First-principles data

According to PBE0, FeI2 in P-3m1 has a spin magnetic moment of Fe of 3.65 Bohr magnetons. When it is measured, the ordered moment is 3.7 μB (for Fe).